DFT results

α-Ti, (10-10)-plane biaxial strain: +1% | HSE06 | theoretical band-gap energy 0.00 eV; vs expt.: unstrained Ti (P63/mmc): band gap = 0 eV (a metal, no gap)
ordered Mg₁.₅Zn₀.₅VO₄ (space group R-3m) | HSE06 | theoretical band-gap energy 0.00 eV
Ac₂HgIO₈ (space group C2/m) | HSE06 | theoretical band-gap energy 0.00 eV
Al₂VO(BO₃)₂ (space group R32) | r2SCAN+U | theoretical band-gap energy 2.70 eV
AgAl2AsS2 (space group Cmc21) | HSE06 | theoretical band-gap energy 2.43 eV
NaGaSi2O6 (space group C2/c) | HSE06 | theoretical band-gap energy 6.45 eV
BaPbSi2O6 (space group P21) | an optimally tuned hybrid with spin-orbit coupling | theoretical band-gap energy 5.73 eV
ordered Hg₀.₅Zn₀.₅S (space group R3m) | HSE06 | theoretical band-gap energy 1.42 eV
MnAuO₃ (space group P2₁/m), (100) surface, film 4.4 angstroms in thickness | HISS (remark: not the ground state) | theoretical band-gap energy 3.83 eV
Cr₂(SO₄)₃ (space group R-3) | vdW-DF3-opt2 | theoretical band-gap energy 1.86 eV
ordered Cs₀.₅K₀.₅CaBi (space group P4mm) | LDA+SOC | theoretical band-gap energy 0.72 eV
Ba₂Sn₂Ge (space group C2/m) | HSE06 | theoretical band-gap energy 0.00 eV
AgHg2AlSe4 (space group I-42m) | CAM-B3LYP | theoretical band-gap energy 3.31 eV
W2TiS5Te (space group Cm) | B3LYP+SOC | theoretical band-gap energy 0.93 eV
SnSe₂ (space group R-3m) | HISS | theoretical band-gap energy 1.16 eV; vs expt.: SnSe2 (phase not stated): band gap = 1.0 eV (single crystal, indirect, forbidden transitions, optical absorption)
Ga₅N₂P₂Sb (space group R3m) | HSEsol | theoretical band-gap energy 0.00 eV
Ba₄BiAsO₈ (space group Cmmm), -1.5% strain applied along the [100] axis | HSE06 | theoretical band-gap energy 2.79 eV
CuHg₂AlSe₂S₂ (space group Fmm2) | HSE06 | theoretical band-gap energy 1.12 eV
FePtAl (space group P6₃/mmc) | PBEsol | theoretical band-gap energy 0.00 eV
ZnSi₂O₅ (space group P2₁) | r2SCAN | theoretical band-gap energy 4.40 eV
FeCrWO6 (space group P42nm) | r2SCAN+U | theoretical band-gap energy 1.48 eV
zinc-blende BeSe (space group F-43m), +2.25% shear strain between [001] and [110] | WC | theoretical band-gap energy 2.38 eV; vs expt.: unstrained BeSe (adamantine, F-43m): band gap = 4.3 eV (300 K)
BaSrMgO₃ (space group C2/c) | HSE06 | theoretical band-gap energy 5.06 eV
LaBeB₃O₇ (space group Pc) | HSE06 | theoretical band-gap energy 7.34 eV